| compound | symmetry | case | functional | remark | result | experiment |
|---|---|---|---|---|---|---|
| PbB2ZrO6 | R-3 | at 4 GPa | hybrid DFT (HSE06) | - | calculated minimum direct energy gap 5.587 eV | - |
| rhombohedral Sb<sub>2</sub>Te<sub>3</sub> | R-3m, #166 | +1.2% shear strain between [11-20] and [0001] | HSEsol | - | calculated minimum direct energy gap 0.379 eV | - |
| SSe<sub>2</sub>TeZn<sub>4</sub> | I-42m, #121 | -3% uniaxial strain along [001], other dimensions held | hybrid DFT (HSE06) | - | calculated minimum direct energy gap 2.406 eV; ΔE vs. the undeformed cell 6.160 meV per atom; axial stress under uniaxial loading (tensile positive) -2.643 GPa | - |
| (11-20) O<sub>6</sub>SbSr<sub>2</sub>Y surface | R-3, #148 | 5.9 Å film | DFT (PBEsol) | - | calculated minimum direct energy gap 2.404 eV | - |
| C<sub>7</sub>H<sub>11</sub>NO<sub>5</sub> | P-1, #2 | +2% uniaxial strain along [010], other dimensions held | HSE06+D3(BJ) | - | calculated minimum direct energy gap 3.993 eV; hole effective mass m<sub>h</sub>* harmonically averaged over directions 6.675 m₀; axial stress under uniaxial loading (tensile positive) 0.359 GPa | - |
| Al<sub>3</sub>As<sub>5</sub>B<sub>2</sub> | Imm2, #44 | on the lattice of Ga3B2As5 | hybrid DFT (HSE06) | - | calculated minimum direct energy gap 1.505 eV | - |
| Bi2TiO5 | Cmc21 | - | DD-RSH-CAM | - | calculated minimum direct energy gap 4.621 eV | - |
| Al<sub>2</sub>GaLuN<sub>4</sub> | Pmm2, #25 | - | r²SCANh | - | calculated minimum direct energy gap 3.778 eV | - |
| Ba<sub>2</sub>F<sub>2</sub>Te<sub>2</sub>Zn | P-4m2, #115 | +2.25% shear strain between [001] and [100] | HISS | - | calculated minimum direct energy gap 2.701 eV | - |
| HfO<sub>2</sub> | P4<sub>2</sub>/nmc, #137 | +4.5% uniaxial strain along [001] | DD-RSH-CAM | - | calculated minimum direct energy gap 7.479 eV | unstrained HfO2 (phase not stated): smallest direct gap 5.9 eV |
| Cu2ScGaSe4 | I-42m, #121 | - | HSEsol | - | calculated minimum direct energy gap 2.020 eV | - |
| AuLuSSe | R-3m, #166 | - | r²SCANh | - | calculated minimum direct energy gap 1.950 eV | - |
| B<sub>2</sub>CO | I-42d, #122 | at 10 GPa | hybrid DFT (HSE06) | - | calculated minimum direct energy gap 5.022 eV | - |
| CCuNS | P6<sub>3</sub>mc, #186 | +2.25% shear strain between [0001] and [11-20] | DD-r²SCANH | - | calculated minimum direct energy gap 4.206 eV | CCuNS (rhombohedral beta-CCuNS, R3m): smallest direct gap 3.84 eV (film, UV-vis absorption) |
| KNaSe6At2 | R3 | - | hybrid DFT (HSE06) | - | calculated minimum direct energy gap 1.994 eV | - |
| AsHLi<sub>2</sub>S<sub>4</sub> | P1, #1 | on the lattice of Li2HPS4 | hybrid DFT (HSE06) | - | calculated minimum direct energy gap 3.250 eV; hole effective mass m<sub>h</sub>* harmonically averaged over directions 1.453 m₀ | - |
| chalcopyrite InLiS<sub>2</sub> | I-42d, #122 | - | GW (G0W0 from r²SCAN) | - | calculated minimum direct energy gap 3.775 eV | InLiS2 (Pna21): band gap 3.57 eV (298 K) |
| HfS<sub>3</sub>SeSn | Cm, #8 | - | DFT (r2SCAN) | doubtful: the gap is so narrow that the bands may be crossed or inverted | calculated minimum direct energy gap 0.701 eV | - |
| SrTe | P6<sub>3</sub>/mmc, #194 | at 6 GPa | hybrid DFT (HSE06) | - | calculated minimum direct energy gap 2.543 eV | SrTe (Fm-3m) at ambient pressure: smallest direct gap 3.6 eV (optical spectroscopy) |
| Cl<sub>6</sub>Cs<sub>2</sub>RbRh | Fm-3m, #225 | +1.5% shear strain between [110] and [001] | hybrid DFT (HSE06) | - | calculated minimum direct energy gap 3.509 eV | - |
| P2-CoNaO<sub>2</sub> | - | - | B3PW91 | - | calculated minimum direct energy gap 4.130 eV | - |
| C4H5N3Se5 | P-1 | - | HISS | - | calculated minimum direct energy gap 1.998 eV | - |
| InAl2BP4 | R3m | on the lattice of InAl2BAs4 | DFT-LDA | - | calculated minimum direct energy gap 0.205 eV | - |
| NiAs-type BaO | P63/mmc | +2.4% uniaxial strain along [1-100] | SCAN | - | calculated minimum direct energy gap 2.878 eV | unstrained BaO (NaCl type, Fm-3m): smallest direct gap 3.98 eV (single crystal, 2 K, direct gap at X point) |